First-principles data

* Sr₂CoZnO₂Se₂ (space group P3m1): DFT (r2SCAN) (remark: not the ground state) mean atomic volume 20.4 Å³ per atom
* Bi₂Se₂Te (space group I4/mmm): DFT (PBEsol) mean atomic volume 29.4 Å³ per atom [measured: Bi2Se2Te (R-3m): volume 29.43 Å³/atom (diffraction)]
* Cu₅ZnAl₂ (space group I4₁/amd): DFT (r2SCAN) mean atomic volume 12.3 Å³ per atom
* AuSn2Bi (space group P4/mmm): BLYP mean atomic volume 28.6 Å³ per atom
* Hf3Co2Ga3 (space group Cmcm): DFT (r2SCAN) mean atomic volume 16.1 Å³ per atom
* Ra₂AgO₃ (space group Immm): DFT (r2SCAN) mean atomic volume 19.6 Å³ per atom
* PNTe (space group P1): r²SCAN+rVV10 mean atomic volume 21.5 Å³ per atom
* Ta₄CuAg₃Al₄ (space group P2/m): DFT (PBEsol) mean atomic volume 15.6 Å³ per atom
* Pb2SeTe (space group R3m): hybrid DFT (HSE06) mean atomic volume 42.2 Å³ per atom
* BiAlS₂ (space group C2/c): DFT (r2SCAN) mean atomic volume 22.0 Å³ per atom
* Fe₂Rh₆AlGa₃ (space group I4mm): DFT (PBEsol) mean atomic volume 13.2 Å³ per atom
* AuPb (space group P63/mmc): DFT (r2SCAN) mean atomic volume 25.6 Å³ per atom
* CsBiMgSe3 (space group Cmcm): r²SCAN+rVV10 mean atomic volume 32.0 Å³ per atom
* NiZnC₆N₆ (space group Fm3̄m): DFT (PBEsol) mean atomic volume 19.2 Å³ per atom
* Cu₂HgSiS₂Se₂ (space group Fmm2): DFT (PBEsol) mean atomic volume 20.4 Å³ per atom
* SrCaO₂ (space group I4₁/amd), -1.5% [110] uniaxial strain: DFT (r2SCAN) mean atomic volume 15.4 Å³ per atom